With r²SCAN, we obtain for ordered Cs0.4K0.6Cl0.2I0.8 (Immm, No. 71) an E_f of -1.90 eV/atom.

With r²SCAN, we obtain for Y4Pt5Cu (C2/m, No. 12) an E_f of -1.17 eV/atom.

Calculations on Sc6PuO12 (R-3) with r2SCAN+U yield an E_f of -3.65 eV/atom.

Calculations on BaCdTe2 (C2/c, No. 15) with HSE06 yield an E_f of -1.25 eV/atom.

Calculations on Pb2SnTiO6 (P4mm, No. 99) with LDA (remark: doubtful: it includes the strain energy of another functional's geometry) yield an E_f of -2.15 eV/atom.

Calculations on RhGa3 (P42/mnm) with HSE06 yield an E_f of -0.56 eV/atom. When it is measured, the formation enthalpy is -179 kJ/mol, or -0.465 eV per atom (by direct synthesis calorimetry).

With PBEsol, we obtain for lithium triniobate (LiNb3O8) (Cm, No. 8) an E_f of -2.63 eV/atom.

Calculations on PtNiS4 (C2/m, No. 12) with SCAN+rVV10 (remark: doubtful: it includes the strain energy of another functional's geometry) yield an E_f of -0.48 eV/atom.

Calculations on CdTa(BF4)F6 (P21/c) with r²SCAN yield an E_f of -3.16 eV/atom.

With r²SCAN, we obtain for ScU4N5 (R-3m, No. 166) an E_f of -1.63 eV/atom.

Calculations on scandium trialuminide (ScAl3) (I4/mmm, No. 139) with r²SCAN yield an E_f of -0.43 eV/atom. Experimentally, ScAl3 (L12 ordered cubic, Pm-3m) has a formation enthalpy of -174 kJ/mol, or -0.451 eV/atom (300 K).

With HSE06, we obtain for Nb2CuC (P63/mmc) (remark: doubtful: it includes the strain energy of another functional's geometry) an E_f of -0.29 eV/atom.

Calculations on CaGdAlO4 (I4mm) with r²SCAN yield an E_f of -3.47 eV/atom.

Calculations on Ag3Cu3P2S8 (P1, No. 1) with MS0 (remark: doubtful: it includes the strain energy of another functional's geometry) yield an E_f of -0.21 eV/atom.

Calculations on Mg2ScCu (P4mm) with HSE06 (remark: doubtful: it includes the strain energy of another functional's geometry) yield an E_f of -0.12 eV/atom.

With r2SCAN+rVV10, we obtain for LaInSn2Br8 (P2/m) an E_f of -1.22 eV/atom.

Calculations on BaLaMgAuO6 (R3, No. 146) with r²SCAN yield an E_f of -2.21 eV/atom.

Calculations on Sc2W2C3 (C2/m, No. 12) with LDA (remark: doubtful: it includes the strain energy of another functional's geometry) yield an E_f of -0.51 eV/atom.

Calculations on Cu3NiO5 (P-1, No. 2) with HSE06 yield an E_f of -0.64 eV/atom.

Calculations on ZrRuSi (P-62m, No. 189) with r²SCAN yield an E_f of -0.99 eV/atom.

Calculations on BaNdCuO2(BO3) (P4bm, No. 100) with r²SCAN yield an E_f of -2.71 eV/atom.

With r²SCAN, we obtain for VCrIrSi (F-43m) an E_f of -0.47 eV/atom.

Calculations on Ni6NAsBi2 (Fm-3m, No. 225) with r²SCAN yield an E_f of 0.08 eV/atom.

With r²SCAN, we obtain for Ca2NiCuGa (Imm2, No. 44) an E_f of -0.31 eV/atom.

Calculations on Li2GeIrO6 (R3, No. 146) with r²SCAN yield an E_f of -1.47 eV/atom.

Calculations on Mn9CoPt2 (P-3m1) with PBEsol (remark: not the ground state) yield an E_f of -0.06 eV/atom.

With r²SCAN, we obtain for silicon dioxide (SiO2) (I-43m, No. 217) an E_f of -3.01 eV/atom. In the lab, SiO2 (cristobalite) shows a formation enthalpy of -909.5 kJ/mol (298 K).

With PBE+D3, we obtain for NbRh3 (Pm-3m) an E_f of -0.55 eV/atom.

Calculations on Sr3Zn2Sn2 (Immm) with r²SCAN yield an E_f of -0.60 eV/atom.

Calculations on IrRhAl2 (Cmme, No. 67) with PBEsol yield an E_f of -0.71 eV/atom.

With r²SCAN, we obtain for ThPtPb (F-43m) an E_f of -1.03 eV/atom.

With r²SCAN, we obtain for CdAsP (Pna21) an E_f of -0.15 eV/atom.